{"compound": "Pd2CuZn", "space_group": "Fm-3m, cubic", "method": "phonons alone in PBEsol, at 300 K", "mean free path of electrons at 300 K [nm]": 60.5}
{"compound": "SrMgGe", "space_group": "P-6m2, hexagonal", "method": "GGA-PBEsol", "resistivity times mean free path, ρλ (mean over directions) [10⁻¹⁶ Ω m²]": 37.89, "resistivity times mean free path, ρλ (in the basal plane) [10⁻¹⁶ Ω m²]": 47.17, "resistivity times mean free path, ρλ (along c) [10⁻¹⁶ Ω m²]": 27.19, "Poisson's ratio (Hill average)": 0.242, "longitudinal speed of sound in a polycrystal [km/s]": 4.233, "transverse speed of sound in a polycrystal [km/s]": 2.469}
{"compound": "calcite-type scandium borate", "system": "with the lattice vectors of InBO3", "method": "GLLB-SC", "remark": "doubtful", "hole mass (harmonic mean over directions) [m_e]": 3.246}
{"compound": "dicalcium nitride", "space_group": "R-3m, rhombohedral", "system": "P = 2 GPa", "method": "MACE-MPA-0 (machine-learned potential)", "volume [Å³ per atom]": 22.1, "expt.": "Ca2N (R-3m) at ambient pressure: volume = 24.02 Å³/atom (298 K, diffraction)"}
{"compound": "MgO", "space_group": "Fm-3m", "system": "at 3 GPa", "method": "GGA-PBEsol", "Poisson's ratio (Hill average)": 0.192, "longitudinal speed of sound in a polycrystal [km/s]": 9.747, "transverse speed of sound in a polycrystal [km/s]": 6.021, "elastic Debye temperature [K]": 943.5, "expt.": "MgO (Fm-3m) at ambient pressure: longitudinal speed of sound = 9.661 km/s, Debye temperature = 946 K (limit as T approaches 0 K); MgO (periclase, Fm-3m) at ambient pressure: transverse speed of sound = 5.997 km/s (polycrystal, 298 K, ultrasonic interferometry); MgO (rock salt, Fm-3m) at ambient pressure: Poisson's ratio = 0.18 (293 K)"}
{"compound": "InAl2BN4", "space_group": "P-42m, tetragonal", "system": "-1% axial strain in the [001] direction", "method": "GGA-PBEsol", "elastic constant C13 [GPa]": 160.8, "elastic constant C33 [GPa]": 301.9, "elastic constant C44 [GPa]": 157.3, "energy relative to the unstrained cell [meV/atom]": 0.695, "uniaxial stress, positive in tension [GPa]": -2.026, "Poisson's ratio (Hill average)": 0.266}
{"compound": "V(OH)2", "space_group": "P-3m1, trigonal", "method": "r²SCAN+rVV10", "largest atomic moment [μB]": 2.21, "magnetisation [T]": 0.00, "lead of parallel spins over the best other order [meV per magnetic atom]": -77}
{"compound": "RbC4N3", "space_group": "P-1, triclinic", "method": "r2SCAN meta-GGA", "density [g/cm³]": 1.89, "cohesive energy [eV/atom]": 5.61}
{"compound": "RbSn2F5", "space_group": "Cm, monoclinic", "method": "r²SCAN+rVV10", "density [g/cm³]": 4.73, "energy above competing phases [meV/atom]": 107, "cohesive energy [eV/atom]": 4.05}
{"compound": "half-Heusler titanium cobalt antimonide", "space_group": "F-43m, cubic", "method": "r2SCAN meta-GGA", "ratio of the best direction's lattice thermal conductivity to the worst's at 300 K by the Boltzmann equation in r2SCAN": 1.00, "lattice thermal conductivity in its worst direction at 300 K by the Boltzmann equation in r2SCAN [W/(m K)]": 24.99, "mean width of the phonons, as a share of their frequency, at 300 K by the Boltzmann equation in r2SCAN [%]": 0.4, "lattice thermal conductivity in its best direction at 300 K by the Boltzmann equation in r2SCAN [W/(m K)]": 24.99, "free path beyond which half of the heat is carried at 300 K by the Boltzmann equation in r2SCAN [nm]": 88.5, "mean lattice thermal conductivity with one isotope of each element at 300 K by the Boltzmann equation in r2SCAN [W/(m K)]": 25.57}
{"compound": "TiVP4O14", "space_group": "P1, triclinic", "method": "GGA-PBE", "density [g/cm³]": 2.776, "mean distance to the nearest neighbour [Å]": 1.576, "lattice constant a [Å]": 4.890, "lattice constant b [Å]": 6.957, "lattice constant c [Å]": 8.130, "mean distance from V to its 6 nearest neighbours [Å]": 1.933}
{"compound": "rocksalt lanthanum arsenide", "method": "GGA-PBEsol", "remark": "doubtful", "density of states within about 0.2 eV of the Fermi level [states/eV per atom]": 0.115}
{"compound": "HgIO3", "space_group": "P-1, triclinic", "method": "r²SCAN+rVV10", "calculated band gap [eV]": 3.04}
{"compound": "NiMn2O4", "space_group": "Imma", "method": "r²SCAN+U", "density [g/cm³]": 5.21}
{"compound": "CdSc2SnO6", "space_group": "P-3m1", "method": "rev-vdW-DF2", "remark": "doubtful: the gap is so narrow that the bands may be inverted", "hole mass (harmonic mean over directions) [m_e]": 1.976}
{"compound": "Zr2N2S", "space_group": "P-3m1, trigonal", "method": "HSE06@PBE", "calculated smallest direct gap [eV]": 2.786}
{"compound": "BiF4", "space_group": "Cmce, orthorhombic", "method": "r²SCAN+rVV10", "net moment [μB per atom]": 0.00}
{"compound": "Sr2(O2)Cl2", "space_group": "C2/m, monoclinic", "method": "HSE06 hybrid DFT", "calculated least direct gap [eV]": 5.37}
{"compound": "alpha-BaSn(PO4)2", "method": "GGA-PBE", "density [g/cm³]": 4.18, "energy above competing phases [meV/atom]": -34, "cohesive energy [eV/atom]": 5.43, "expt.": "density = 4.369 g/cm³ (single crystal, 298 K, X-ray density, single-crystal X-ray diffraction)"}
{"compound": "YBiO2Cl2", "space_group": "P4mm, tetragonal", "method": "HSE06 hybrid DFT", "calculated least direct gap [eV]": 4.06}
{"compound": "CoTiO3", "space_group": "R3c", "method": "r²SCAN+U", "density [g/cm³]": 4.99, "energy above competing phases [meV/atom]": 19, "expt.": "CoTiO3 (ilmenite type, R-3): density = 4.986 g/cm³ (298 K, X-ray diffraction)"}
{"compound": "Hf17Pd17Sn16H4", "space_group": "I-4, tetragonal", "system": "element: Sn", "method": "r²SCAN, harmonic", "lowest optical phonon at Γ (negative if imaginary) by r2SCAN [cm⁻¹]": 39, "highest phonon at Γ without the LO shift by r2SCAN [cm⁻¹]": 1610, "lowest phonon among the waves that double the cell (negative if imaginary) by r2SCAN [cm⁻¹]": 27, "most imaginary phonon (negative, or 0 if there is none) by r2SCAN [cm⁻¹]": 0, "top of the phonon spectrum by r2SCAN [cm⁻¹]": 1610, "mean phonon frequency by r2SCAN [cm⁻¹]": 192}
{"compound": "cubic antiperovskite lithium oxychloride", "method": "HSE06 hybrid DFT", "energy of formation [eV per atom]": -1.89}
{"compound": "Lu2Rh3Sn", "space_group": "P63/mmc, hexagonal", "method": "r2SCAN meta-GGA", "volume [Å³ per atom]": 18.3}